DFT results

- Ca<sub>2</sub>Ba<sub>2</sub>As<sub>2</sub>O in #139: DFT-PBEsol theoretical smallest direct gap 0.365 eV
- beta-HfMo2O8 in C2/c, +1% biaxial strain in the (001) plane: DFT-r2SCAN theoretical smallest direct gap 3.387 eV
- Al<sub>3</sub>Sr<sub>3</sub>Si<sub>2</sub>SbO<sub>14</sub> in #150: TASK theoretical smallest direct gap 6.194 eV
- rhombohedral bismuth ferrite in #161, strained +3.6% in shear between [0001] and [11-20]: DFT-PBEsol theoretical smallest direct gap 0.855 eV
- ordered Mg<sub>0.75</sub>Zn<sub>0.25</sub>O in #123: DD-RSH-CAM theoretical smallest direct gap 6.973 eV
- Ag2CO3 in P21/m, +2.25% shear strain between [001] and [010]: DFT-HSE06 theoretical smallest direct gap 2.811 eV, energy relative to the unstrained cell 0.408 meV/atom, shear stress 0.442 GPa
- ytterbium borate in #167: DFT-PBEsol (remark: 4f levels left out) theoretical smallest direct gap 5.632 eV
- As<sub>2</sub>SnTeSe<sub>4</sub> in #1, cell parameters taken from Sb<sub>2</sub>SnTeSe<sub>4</sub>: DFT-HSE06 theoretical smallest direct gap 1.748 eV
- CsMgAgS2 in Cmme, +1.5% biaxial strain in the (010) plane: AM05 theoretical smallest direct gap 2.568 eV
- CdZn4Se4Te in Cm, on the lattice of MgZn4Se4Te: DFT-HSE06 theoretical smallest direct gap 1.878 eV
- InYCO in #186: TPSSh theoretical smallest direct gap 1.642 eV
- ordered Zn<sub>2</sub>SnTe<sub>1.5</sub>Se<sub>1.5</sub> in #12: DFT-HSE06 theoretical smallest direct gap 0.776 eV
- In2ZrCl6 in P-3m1: r²SCAN+rVV10 theoretical smallest direct gap 3.158 eV
- KNaZnCdSbAs in P3m1: evGW@r²SCAN theoretical smallest direct gap 0.907 eV, median energy of the optical transitions 3.691 eV
- ordered Mg<sub>0.25</sub>Cd<sub>0.75</sub>Te in #121: HSEsol theoretical smallest direct gap 1.811 eV
- CdAg<sub>2</sub>GeSe<sub>2</sub>Te<sub>2</sub> in #42: HISS theoretical smallest direct gap 0.727 eV
- C<sub>4</sub>H<sub>5</sub>NO<sub>3</sub> in #19, at 3 GPa: evGW0@r²SCAN theoretical smallest direct gap 7.572 eV
- NaSr2SbO in P4/mmm: AM05 theoretical smallest direct gap 0.384 eV
- sodium yttrium oxide in #194, uniaxially strained by -1% along [11-20]: DSH theoretical smallest direct gap 7.394 eV
- Sr<sub>3</sub>SSe<sub>2</sub> in #164, at 2 GPa: M05 theoretical smallest direct gap 4.833 eV
- lapieite (NiCuSbS<sub>3</sub>), (010) surface plane, thickness t = 11.1 Å: DFT-HSE06 theoretical smallest direct gap 1.302 eV
- TeO2 in C2, -1.5% biaxial strain in the (100) plane: DFT-r2SCAN theoretical smallest direct gap 3.575 eV [observed: unstrained TeO2 (alpha-TeO2 (paratellurite), P41212): smallest direct gap 3.79 eV (powder, diffuse reflectance spectroscopy)]
- SiH3I in Pmn21, at 1.5 GPa: HSE06+D3 theoretical smallest direct gap 4.101 eV
- ZnCd<sub>2</sub>PbSe<sub>4</sub> in #6, biaxial ε<sub>∥</sub> = +1.2%, (001) plane: DFT-HSE06 theoretical smallest direct gap 1.991 eV, energy relative to the unstrained cell 1.125 meV/atom, mean in-plane stress, positive in tension 0.515 GPa
- LaHfNO2 in Pmma, at 2.5 GPa: HSE06@PBE theoretical smallest direct gap 2.504 eV [observed: LaHfNO2 (Pnma) at ambient pressure: band gap 3.35 eV]
- HgCd<sub>2</sub>STe<sub>2</sub> in #119: PBEsol0 theoretical smallest direct gap 1.281 eV
- LaInO3 in P63/mmc, at 16 GPa: DFT-PBEsol theoretical smallest direct gap 2.873 eV
- ZnCuAgGeTe<sub>4</sub> in #82, biaxial ε<sub>∥</sub> = +1%, (001) plane: DFT-HSE06 (remark: doubtful) theoretical smallest direct gap 0.342 eV
- Al<sub>3</sub>P<sub>2</sub>As in #12, cell parameters taken from Ga<sub>3</sub>P<sub>2</sub>As: DFT-HSE06 theoretical smallest direct gap 1.217 eV
- HfCa<sub>2</sub>O<sub>4</sub> in #139: DFT-HSE06 theoretical smallest direct gap 5.465 eV, hole mass (harmonic mean over directions) 1.329 m_e
- Al<sub>2</sub>In<sub>3</sub>SbS<sub>6</sub> in #12: DFT-HSE06 (remark: doubtful: the gap is so narrow that the bands may be crossed or inverted) theoretical smallest direct gap 0.359 eV
- beryllium phosphide in #194: TASK theoretical smallest direct gap 2.891 eV